Simulation summary

* w-AlN: the RPA on the bulk modulus (on r²SCAN's orbitals) RPA bulk modulus 206 GPa; vs observed: bulk modulus 207.9 GPa (wurtzite)